zincblende gallium monophosphide [F$\bar{4}$3m], N$_{P}$-N$_{P}$ pair / DFT-HSE06 / net spin moment (charge 0): 0 μB / net spin moment (charge -1): 1 μB
rocksalt stannous sulfide [Fm$\bar{3}$m] / DFT-r2SCAN / volume: 24.5 Å³ per atom; vs experimental value: volume 24.39 Å³/atom (diffraction)